Substitutional O on the N site complexed with substitutional O on the N site (O_N–O_N) in beta-silicon nitride in P6₃/m was studied in hybrid DFT (HSE06) (remark: the host may rearrange around O_N(0)), where its binding energy (positive if they attract) (between neutral defects) equals 1.63 eV. Within r²SCAN+U, La₂MnRhO₆ in C2/m is found to have a largest spin moment within a sphere of 3.33 μB. Within DFT (r2SCAN), ordered Sn₀.₂₅Ge₀.₇₅O₂ in Immm (T = 600 K) is found to have a median free path (heat carriers) of 17 nm, a median speed (heat carriers) of 4.1 km/s and a median lifetime (heat carriers) of 4.0 ps. Within HSE06 + SOC, electrons in AlTe (aluminum monotelluride) in P6₃/mmc is found to have a highest power factor over relaxation time (300 K) of 20 ×10¹⁰ W/(m K² s), a highest power factor over relaxation time (600 K) of 48 ×10¹⁰ W/(m K² s) and a highest power factor over relaxation time (900 K) of 77 ×10¹⁰ W/(m K² s). Within DFT (r2SCAN), FeCoSn₄ in I422 is found to have a bulk modulus of 82 GPa. CaCoP in P213 was studied in DFT (r2SCAN), where its interband ε2 (3 eV) equals 5.3 and its interband ε2 (5 eV) equals 6.0. Sc₆As₂PSe₃ in C2/m was studied in DFT (r2SCAN) (remark: metallic, and in good metals electrons carry most of the heat), where its bulk over shear modulus equals 1.48, its longitudinal sound speed equals 6.02 km/s, its transverse sound speed equals 3.59 km/s, its mean sound speed equals 3.97 km/s, its Debye temperature equals 434 K and its minimum lattice thermal conductivity equals 0.99 W/(m K). Within DFT (r2SCAN), NiRh₅Al₄ in P4/mmm is found to have a width of hyperbolic range of 0.00 eV and a mean interband ε2 from 800 to 2500 nm of 28. Sc4NSe2S in P2/m was studied in DFT (r2SCAN), where its shear modulus equals 74.7 GPa, its Young's modulus equals 182 GPa, its Poisson ratio equals 0.22, its density equals 4.60 g/cm³, its hydrostatic bulk modulus equals 109 GPa and its universal anisotropy index equals 0.19. Within DFT (r2SCAN), La₁₀Al₄Ge₁₁ in C2/m is found to have an energy of formation of -0.79 eV/atom. Within DFT (r2SCAN), La₂Al₂Si in Cmcm is found to have an electrons per atom (filled shells, Si 3p) of 3.0 and a band centre from the Fermi level (filled shells, Si 3p) of -2.23 eV. Within PET-OMAD-S (machine-learned potential), MgTe in F-43m is found to have a longitudinal speed of sound in a polycrystal of 3.726 km/s, a transverse speed of sound in a polycrystal of 1.542 km/s and an elastic Debye temperature of 161.3 K. Cu₂CrTe₄ in I4̄2m was studied in r²SCAN+rVV10, where its nearest neighbours (Cr–Te) equals 2.54 Å and its nearest neighbours (Cu–Te) equals 2.54 Å. Cr3W5 in Im-3m was studied in PET-OMat-S (machine-learned potential), where its volume equals 14.5 Å³/atom. Within hybrid DFT (HSE06), Na₂SO₃ (sodium sulphite) in P3̄ is found to have a calculated band gap of 6.44 eV. Within DFT (r2SCAN), Zr₂WNi in P4/mmm is found to have a colour CIELAB (L*) of 81, a colour CIELAB (a*) of -1, a colour CIELAB (b*) of 6 and a colour CIELAB (C*) of 6. Within HSE12s, Rh₂ZnIn in P4/mmm (keeping the Rh₂ZnAl lattice) is found to have a density of states within about 0.2 eV of the Fermi level of 0.222 states/eV per atom and a mean Fermi velocity of 8.755 10⁵ m/s. Within r²SCAN+U shifted to the HSE06 gap, ZnMn2O4 in I41/amd is found to have a refractive index at long wavelengths of 2.12, an electronic permittivity of 4.49, a refractive index at 589 nm of 2.20, a birefringence at long wavelengths of 0.275, a birefringence at 589 nm of 0.288 and a Abbe number of 16. In the lab, it shows a refractive index of 2.1 (at 589 nm, least principal value). ordered YAlSn₀.₅Si₀.₅ in Amm2 was studied in DFT (r2SCAN), where its mean Bader basin volume (Y) equals 16.7 Å³, its mean Bader basin volume (Al) equals 16.5 Å³, its mean Bader basin volume (Sn) equals 33.3 Å³ and its mean Bader basin volume (Si) equals 30.0 Å³. The (010) surface of CoAuF6 in P-1 (ending in F over F and F, from the bulk band edges) was studied in hybrid DFT (HSE06), where its surface ionization energy equals 10.30 eV. Ti3O3N2 in Cmcm was studied in DFT (r2SCAN), where its highest polar longitudinal frequency equals 839 cm-1. Within r²SCAN+U, FrScCr₂O₈ in P3̄ is found to have a field gradient Vzz (Fr) of -2.54 ×10²¹ V/m², a field gradient's asymmetry (Fr) of 0.00, a field gradient Vzz (Sc) of -0.54 ×10²¹ V/m², a field gradient's asymmetry (Sc) of 0.00, a quadrupole coupling size (Sc) of 2.85 MHz and a highest NQR line (Sc) of 0.611 MHz. YbPtP in P6̄m2 was studied in DFT (r2SCAN), where its plasma frequency equals 2.77 eV, its rms Fermi velocity equals 1.85 ×10⁵ m/s, its resistivity times mean free path equals 16.9 ×10⁻¹⁶ Ω m², its lowest plasma frequency equals 1.45 eV, its highest plasma frequency equals 3.24 eV and its resistivity times mean free path along best axis equals 13.5 ×10⁻¹⁶ Ω m². BiMnO₃ (bismuth manganite) in P2₁/c was studied in r²SCAN+U, where its magnetisation equals 0.76 T. Experiment gives BiMnO3 (monoclinic perovskite, C2/c) a saturation moment per atom of 0.78 μB (ceramic, 5 K, magnetization).